Cs₃WH₈ [I-42m]; r2SCAN shifted to the HSE06 gap; n_∞ 1.81; ε_∞ 3.29; optical constant n at 589 nm 1.86; Δn(λ → ∞) 0.012; birefringence value (Δn) at λ = 589 nm 0.018; optical absorption edge at 1 μm⁻¹ (direct transitions only) 2.56 eV
Ba2SmReO6 [Fm-3m]; DFT-r2SCAN; reflectance dip wavelength 690 nm; dip reflectivity R_dip 2 %
MnNiRh₁₄ [P4/mmm]; DFT-r2SCAN; electric field gradient V_zz at Mn -0.75 ×10²¹ V/m²; asymmetry parameter of the electric field gradient at Mn 0.00; magnitude of the Mn quadrupole coupling constant 5.95 MHz; highest zero-field quadrupole resonance frequency of the Mn nuclei 1.79 MHz; electric field gradient V_zz at Ni -0.67 ×10²¹ V/m²; asymmetry parameter of the electric field gradient at Ni 0.00
SbAl₃N₄ [Cm]; DFT-r2SCAN; average volume per atom 14 Å^3/atom
Pm(SeO₃)F [P2₁/m]; r2SCAN shifted to the HSE06 gap (remark: 4f levels left out); optical absorption edge at 1 μm⁻¹ (direct transitions only) 5.67 eV; calculated absorption onset relative to the band gap 0.11 eV; optical absorption edge at 10 μm⁻¹ (direct transitions only) 6.32 eV; optical absorption coefficient for vertical transitions at a wavelength of 589 nm 0.00 per μm; η_max of an ideal 0.5 μm thick solar cell (direct transitions only) 0.0 %
Pt5AlP [P4/mmm]; DFT-r2SCAN; rigidity modulus 81.6 GPa; modulus of elasticity in tension 220 GPa; Poisson coefficient 0.35; theoretical density 16.4 g/cm^3; K 241 GPa; universal anisotropy 0.78
TlCu₅V₃O₁₃ [P-1]; DFT-HSE06; calculated VBM–CBM gap 3.0 eV
La₆Rh₂In [C2/m]; DFT-r2SCAN; real part of the dielectric constant at a wavelength of 633 nm -4.3; imaginary part of the relative permittivity at 633 nm 22
C7H7NO2S [P21/c]; r2SCAN+rVV10 shifted to the HSE06 gap; optical absorption edge at 1 μm⁻¹ (direct transitions only) 2.81 eV; calculated absorption onset relative to the band gap 0.01 eV; optical absorption edge at 10 μm⁻¹ (direct transitions only) 2.81 eV; optical absorption coefficient for vertical transitions at a wavelength of 589 nm 0.00 per μm
TaPt3 [Pmmn]; PBEsol + SOC; ρ(300 K) 45 μΩ·cm
TaAu [P4/mmm], (101) surface, 11.8 Å film; DFT-r2SCAN; work function Φ 4.7 eV
CrFePt₆ [P4/mmm]; PBEsol+DMFT; maximum long-time d-shell magnetic moment in the paramagnetic phase 3.609 Bohr magnetons; max. instantaneous d moment 3.834 Bohr magnetons
amorphous Ta63La37 oxide; r2SCAN+rVV10 (remark: a learned potential made the glass); mass per unit volume 7.39 g/cm^3
CsCl-type CsAu; DFT-r2SCAN; average volume per atom 39 Å^3/atom [experimental value: volume 38.71 Å³/atom (diffraction)]
Na14Mg2Te9 [P-3], interstitial H; DFT-HSE06; (+1/−1) transition level above the valence band 1.78 eV; (+1/−1) transition level below the conduction band 1.25 eV
Sr8PdGa2 [C2/m]; DFT-r2SCAN; site-projected magnetic moment of Ga 0.04 Bohr magnetons
CdO(100) grown on Li₂PdO₂(001); r2SCAN+rVV10; work of separation 1.04 J m⁻²; shortest distance across the interface 1.93 angstrom; interface dipole potential step ΔV 0.43 eV
Zn₂In₂Ga [P4/mbm]; DFT-r2SCAN; average partial charge on zinc by Bader partitioning -0.12 e; average partial charge on indium by Bader partitioning 0.19 e; average partial charge on gallium by Bader partitioning -0.15 e
PbMnCl₄ [I4₁/amd]; DFT-HSE06; magnitude of the largest Mn magnetic moment within atomic spheres 4.33 Bohr magnetons
La₂Ir [P4₂/mnm]; DFT-r2SCAN; absorption cross section per particle volume (C_abs/V) for a small sphere immersed in water, 400 to 700 nm 19 μm²/μm³; absorption cross section per particle volume (C_abs/V) for a small sphere immersed in water, 700 to 1350 nm 4.5 μm²/μm³
(101) NaAgSn₂F₁₀·2H₂O surface [P1]; DFT-r2SCAN; surface energy 0.2 J m⁻²
Co₃Pd₂O₉ [P-1]; DFT-r2SCAN; K_0 218 GPa
interface of SrSn₀.₅Ti₀.₅O₃ with KTa₀.₇₅Nb₀.₂₅O₃, pseudomorphic on SrSn₀.₅Ti₀.₅O₃(001); a dielectric-dependent hybrid + SOC; ΔE_v (SrSn₀.₅Ti₀.₅O₃ relative to KTa₀.₇₅Nb₀.₂₅O₃) -0.270 eV; calculated bandgap of SrSn₀.₅Ti₀.₅O₃ 5.251 eV; calculated bandgap of KTa₀.₇₅Nb₀.₂₅O₃ 3.466 eV
3R-CaSi₂ [R-3m]; DFT-r2SCAN; line resistivity at 8 nm linewidth and 300 K (square cross-section, r2SCAN with any spin-orbit coupling correction) 61.1 μΩ·cm; τ_Drude (300 K, r2SCAN, SOC-corrected where applicable) 27.7 fs; phonon-limited resistivity at 77 K from the Ziman formula (r2SCAN, including any spin-orbit correction) 3.44 μΩ·cm; ħω_p (r2SCAN, incl. any SOC correction) 2.08 eV; d ln ρ_e-ph/dT at T = 300 K (r2SCAN, SOC-corrected where applicable) 0.409 % per K; resistivity anisotropy ρ_max/ρ_min 1.49
Dion–Jacobson layered perovskite RbCa₂Nb₃O₁₀, electron carriers; HSE06 + SOC; max. power factor/τ (Seebeck magnitude ≥ 100 μV/K, T = 300 K) 4.0 ×10¹⁰ W/(m K² s); max. power factor/τ (Seebeck magnitude ≥ 100 μV/K, T = 600 K) 12 ×10¹⁰ W/(m K² s)
MgTiRhZn [F-43m]; DFT-r2SCAN; L* value 79; color coordinate a* -3; colour coordinate b* 4; C* (CIELAB color) 5
ScCoB2 [Amm2]; DFT-HSE06 (remark: doubtful: it relaxed to a cell whose proportions differ from the given one's by over 8%); mean density of states in a window of roughly ±0.4 eV centred on E_F 0.257 states/eV per atom; Hill-averaged shear modulus G_H 74.10 GPa; VRH-averaged elastic modulus E 192.3 GPa; maximum zone-centre phonon frequency ω_max of the modelled cell 984.6 1/cm; Poisson's ratio from the Hill-averaged bulk and shear moduli 0.298; aggregate compressional wave velocity V_P 7.579 km/s
InGa2Sb3As6 [P3m1]; DFT-PBEsol; average volume per atom 28 Å^3/atom
YAgGa [C2/m]; DFT-r2SCAN; average partial charge on yttrium by Bader partitioning 1.69 e; average partial charge on silver by Bader partitioning -1.01 e; average partial charge on gallium by Bader partitioning -0.68 e
RuAsTe [P2₁/c], 300 K; DFT-r2SCAN; phonon frequency at 50% of cumulative κ_lat (grain size 100 nm) 98 1/cm; phonon frequency at 90% of cumulative κ_lat (grain size 100 nm) 179 1/cm
Rh₂CuAl [P4/mmm]; PBEsol+SOC; mean density of states in a window of roughly ±0.2 eV centred on E_F 0.996 states/eV per atom
19H-SiC; DFT-r2SCAN; single-crystal elastic constant C11 526 GPa; single-crystal elastic constant C12 110 GPa; single-crystal elastic constant C13 51.5 GPa; single-crystal elastic constant C33 576 GPa; single-crystal elastic constant C44 173 GPa; single-crystal elastic constant C14 8.6 GPa